{"compound": "In2Se3", "space_group": "Imm2", "method": "r2SCAN+rVV10", "shear modulus [GPa]": 14.7, "Young's modulus [GPa]": 37.7, "Poisson ratio": 0.28, "density [g/cm³]": 5.33, "hydrostatic bulk modulus [GPa]": 28.7, "universal anisotropy index": 2.0, "experiment": "In2Se3 (P63/mmc): density = 5.67 g/cm³; In2Se3 (beta' (monoclinic, layered), C2/m): bulk modulus = 41.7 GPa (powder, synchrotron XRD in diamond anvil cell)"}
{"compound": "SrZn(AsO4)(OH)", "space_group": "P212121", "method": "r2SCAN", "shear modulus [GPa]": 41.1, "Young's modulus [GPa]": 105, "Poisson ratio": 0.27, "density [g/cm³]": 4.79, "hydrostatic bulk modulus [GPa]": 74.3, "universal anisotropy index": 0.33}
{"compound": "Hf3Pd4Si4", "space_group": "Immm", "method": "r2SCAN", "shear modulus [GPa]": 92.9, "Young's modulus [GPa]": 238, "Poisson ratio": 0.28, "density [g/cm³]": 10.2, "hydrostatic bulk modulus [GPa]": 181, "universal anisotropy index": 0.09}
{"compound": "BaCuAl6", "space_group": "P4/mmm", "method": "r2SCAN", "shear modulus [GPa]": 46.0, "Young's modulus [GPa]": 112, "Poisson ratio": 0.22, "density [g/cm³]": 3.70, "hydrostatic bulk modulus [GPa]": 65.7, "universal anisotropy index": 0.11}
{"compound": "Ca3Fe2O5Cl2", "space_group": "I4/mmm", "method": "r2SCAN+U+rVV10", "shear modulus [GPa]": 45.0, "Young's modulus [GPa]": 115, "Poisson ratio": 0.28, "density [g/cm³]": 3.73, "hydrostatic bulk modulus [GPa]": 75.0, "universal anisotropy index": 1.3}
{"compound": "BaLa2MgRu", "space_group": "P4/mmm", "method": "r2SCAN", "shear modulus [GPa]": 19.1, "Young's modulus [GPa]": 49.1, "Poisson ratio": 0.28, "density [g/cm³]": 5.31, "hydrostatic bulk modulus [GPa]": 36.6, "universal anisotropy index": 0.64}
{"compound": "ScNi4In", "space_group": "F-43m", "method": "r2SCAN+rVV10", "shear modulus [GPa]": 74, "Young's modulus [GPa]": 193}
{"compound": "Pd5Au2Te", "space_group": "I4/mmm", "method": "r2SCAN", "shear modulus [GPa]": 27.8, "Young's modulus [GPa]": 78.7, "Poisson ratio": 0.42, "density [g/cm³]": 13.4, "hydrostatic bulk modulus [GPa]": 158, "universal anisotropy index": 2.5}
{"compound": "Ta4O7F5", "space_group": "C2/m", "method": "r2SCAN", "shear modulus [GPa]": 75, "Young's modulus [GPa]": 196}
{"compound": "ordered Hf2Ge0.5Si0.5", "space_group": "P4/mcc", "method": "r2SCAN", "shear modulus [GPa]": 104, "Young's modulus [GPa]": 252, "Poisson ratio": 0.21, "density [g/cm³]": 12, "hydrostatic bulk modulus [GPa]": 144, "universal anisotropy index": 0.10}
{"compound": "GeO2", "space_group": "I-43m", "method": "r2SCAN", "shear modulus [GPa]": 16, "Young's modulus [GPa]": 39, "experiment": "GeO2 (amorphous): shear modulus = 18 GPa; GeO2 (amorphous, vitreous): Young's modulus = 43.3 GPa (298 K)"}
{"compound": "Ca2LaCo4Ga2", "space_group": "C2/m", "method": "r2SCAN", "shear modulus [GPa]": 27.9, "Young's modulus [GPa]": 73.5, "Poisson ratio": 0.32, "density [g/cm³]": 5.68, "hydrostatic bulk modulus [GPa]": 65.5, "universal anisotropy index": 1.4}